compound & symmetry & theory & result & measured \\
\hline
Al2GeO5 & Pnnm & r2SCAN & most intense Raman peak 856 cm⁻¹; percent area of the most intense Raman band 25; scattering efficiency of the strongest Raman line 33 ×10⁻⁹ per cm per sr; spectrally integrated Raman efficiency (all bands) 140 ×10⁻⁹ per cm per sr; average electronic dielectric constant 2.85 & - \\
SrTaAsO$_6$ & P312, #149 & r2SCAN & most intense Raman peak 672 cm⁻¹; percent area of the most intense Raman band 52; scattering efficiency of the strongest Raman line 300 ×10⁻⁹ per cm per sr; spectrally integrated Raman efficiency (all bands) 570 ×10⁻⁹ per cm per sr; average electronic dielectric constant 3.61 & - \\
Nb2MoO8 & P1 & r2SCAN & most intense Raman peak 718 cm⁻¹; percent area of the most intense Raman band 35; scattering efficiency of the strongest Raman line 2100 ×10⁻⁹ per cm per sr; spectrally integrated Raman efficiency (all bands) 6000 ×10⁻⁹ per cm per sr; average electronic dielectric constant 4.87 & - \\
barium pyrovanadate (Ba$_2$V$_2$O$_7$) & P$\bar{1}$, #2 & r2SCAN & most intense Raman peak 942 cm⁻¹; percent area of the most intense Raman band 15; scattering efficiency of the strongest Raman line 180 ×10⁻⁹ per cm per sr; spectrally integrated Raman efficiency (all bands) 1200 ×10⁻⁹ per cm per sr; average electronic dielectric constant 3.67 & - \\
InAsS$_3$ & Pnma, #62 & r2SCAN+rVV10 and r2SCAN & most intense Raman peak 66 cm⁻¹; percent area of the most intense Raman band 18; scattering efficiency of the strongest Raman line 7000 ×10⁻⁹ per cm per sr; spectrally integrated Raman efficiency (all bands) 40000 ×10⁻⁹ per cm per sr; average electronic dielectric constant 7.89 & - \\
hcp yttrium & P6$_3$/mmc, #194 & r2SCAN & most intense Raman peak 95 cm⁻¹ & - \\
Pd2MnSn & Fm-3m & r2SCAN & most intense Raman peak 103 cm⁻¹ & - \\
θ-tantalum nitride & P$\bar{6}$m2, #187 & r2SCAN & most intense Raman peak 530 cm⁻¹ & - \\
Sr$_2$(NO$_3$)(OH)$_3$ & P$\bar{6}$2m, #189 & r2SCAN & most intense Raman peak 54 cm⁻¹; percent area of the most intense Raman band 72; scattering efficiency of the strongest Raman line 400 ×10⁻⁹ per cm per sr; spectrally integrated Raman efficiency (all bands) 560 ×10⁻⁹ per cm per sr; average electronic dielectric constant 2.70 & - \\
tin(II) hydrogen phosphate (SnHPO$_4$) & P2$_1$/c, #14 & r2SCAN+rVV10 and r2SCAN & most intense Raman peak 2765 cm⁻¹; percent area of the most intense Raman band 15; scattering efficiency of the strongest Raman line 91 ×10⁻⁹ per cm per sr; spectrally integrated Raman efficiency (all bands) 600 ×10⁻⁹ per cm per sr; average electronic dielectric constant 3.38 & - \\
Ruddlesden-Popper strontium orthotitanate & I4/mmm, #139 & r2SCAN & most intense Raman peak 564 cm⁻¹; percent area of the most intense Raman band 69; scattering efficiency of the strongest Raman line 230 ×10⁻⁹ per cm per sr; spectrally integrated Raman efficiency (all bands) 340 ×10⁻⁹ per cm per sr; average electronic dielectric constant 4.55 & electronic permittivity 4.5 (powder, infrared reflectivity fit) \\
Ba$_2$BiAlS$_5$ & Cmc2$_1$, #36 & r2SCAN+rVV10 and r2SCAN & most intense Raman peak 284 cm⁻¹; percent area of the most intense Raman band 22; scattering efficiency of the strongest Raman line 620 ×10⁻⁹ per cm per sr; spectrally integrated Raman efficiency (all bands) 2800 ×10⁻⁹ per cm per sr; average electronic dielectric constant 5.80 & - \\
ZnIn$_2$Se$_2$S$_2$ & C2, #5 & r2SCAN+rVV10 and r2SCAN & most intense Raman peak 169 cm⁻¹; percent area of the most intense Raman band 44; scattering efficiency of the strongest Raman line 2700 ×10⁻⁹ per cm per sr; spectrally integrated Raman efficiency (all bands) 6200 ×10⁻⁹ per cm per sr; average electronic dielectric constant 6.24 & - \\
Bi2O2(TeO3) & Aem2 & r2SCAN+rVV10 and r2SCAN & most intense Raman peak 766 cm⁻¹; percent area of the most intense Raman band 25; scattering efficiency of the strongest Raman line 850 ×10⁻⁹ per cm per sr; spectrally integrated Raman efficiency (all bands) 3400 ×10⁻⁹ per cm per sr; average electronic dielectric constant 5.15 & - \\
Cd4TeSeS2 & I-42m, #121 & r2SCAN+rVV10 and r2SCAN & most intense Raman peak 141 cm⁻¹; percent area of the most intense Raman band 35; scattering efficiency of the strongest Raman line 260 ×10⁻⁹ per cm per sr; spectrally integrated Raman efficiency (all bands) 740 ×10⁻⁹ per cm per sr; average electronic dielectric constant 6.34 & - \\
calcite-type aluminum orthoborate & - & r2SCAN & most intense Raman peak 936 cm⁻¹; percent area of the most intense Raman band 85; scattering efficiency of the strongest Raman line 17 ×10⁻⁹ per cm per sr; spectrally integrated Raman efficiency (all bands) 20 ×10⁻⁹ per cm per sr; average electronic dielectric constant 3.04 & - \\